DFT results

Crystal & Space group & Case & Theory & Remark & V/N [A^3/atom] & experimental value \\
\hline
delafossite AgInO2 & - & biaxially strained by -0.5% in the (0001) plane & DFT (PBE) & - & 15.3 & unstrained AgInO2 (R-3m): volume 14.63 Å³/atom (diffraction) \\
ordered AlP0.5Sb0.5 & No. 156 & - & DFT (PBEsol) & - & 24.6 & - \\
MoSi2-type AlAu2 & I4/mmm & - & CHGNet 0.3.0 (machine-learned potential) & doubtful: it relaxed to a cell whose proportions differ from the given one's by over 8% & 17.5 & - \\
B1 Ba5 Fe11 O23 & No. 143 & - & r2SCAN meta-GGA & - & 14.6 & - \\
CoCr5O9 & P-1 & - & r²SCAN+U & - & 9.5 & - \\
Fe4NiP & C2/m & - & r2SCAN meta-GGA & - & 11.2 & - \\
IrSe2Br & P21/c & - & r²SCAN+D4 & - & 22.5 & - \\
Bi2 O2 S1 & No. 164 & - & RPBE & - & 19.4 & - \\
nickeline (NiAs) & - & - & DFT-LDA & - & 13.5 & volume 14.07 Å³/atom (diffraction) \\
TaCoCuAl & P4mm & - & DFT (PBE) & - & 13.5 & - \\
Au1 I1 & No. 138 & - & r²SCAN+rVV10 & - & 31.9 & volume 32.48 Å³/atom (diffraction) \\
Ba1 Ga2 Ge2 & No. 63 & - & r2SCAN meta-GGA & - & 24.2 & - \\
F5 Mg2 Na1 & No. 65 & - & r2SCAN meta-GGA & - & 11.7 & - \\
Be3 Pd4 & No. 123 & - & r2SCAN meta-GGA & - & 12.1 & - \\
low quartz (SiO2) & - & at 8 GPa & DFT (PBEsol) & - & 10.9 & SiO2 (P3221) at ambient pressure: volume 12.57 Å³/atom (diffraction) \\
NaCl-type NaBr & - & - & PBE+D4 & - & 26.4 & volume 26.65 Å³/atom (305 K, diffraction) \\
ordered Ga0.5Al0.5Sb & No. 115 & - & r2SCAN meta-GGA & - & 29.2 & - \\
B11 Be1 C3 & No. 8 & - & r2SCAN meta-GGA & - & 7.1 & - \\
Sc3ZrAl2Si4 & Amm2 & - & r2SCAN meta-GGA & - & 17.2 & - \\
Nb1 O5 Ta1 & No. 8 & - & DFT (PBE) & - & 14.2 & - \\
Ga1 Ge1 P1 Sr2 & No. 11 & - & r²SCAN+rVV10 & - & 28.1 & - \\
ordered Hf0.5Zr0.5 & No. 187 & - & r2SCAN meta-GGA & - & 22.9 & - \\
Na2ZnF4 & Pbca & - & r2SCAN meta-GGA & - & 12.5 & - \\
Zr5Si3C & P63/mcm & - & DFT (PBE) & - & 17.3 & - \\
B6 Be1 Cr1 Gd1 & No. 44 & - & DFT (PBE) & - & 9.0 & - \\
GaInN2 & I-42d & - & rev-vdW-DF2 & - & 13.8 & - \\
Al2 Ta1 Ti1 & No. 123 & - & DFT (PBE) & - & 16.5 & - \\
Al1 C2 Zr1 & No. 166 & - & PW91 & - & 11.7 & - \\
ordered Mo0.5W0.5C & No. 25 & superlattice period 1 + 1 & r2SCAN meta-GGA & - & 10.4 & - \\
Fe1 V1 W1 & No. 107 & - & r2SCAN meta-GGA & - & 13.6 & - \\
Bi2 Cd1 O6 & No. 162 & - & DFT (PBEsol) & - & 14.1 & Bi2 Cd1 O6 (P321): volume 13.93 Å³/atom (diffraction) \\
B2 IrAl & - & - & DFT (PBEsol) & - & 13.4 & - \\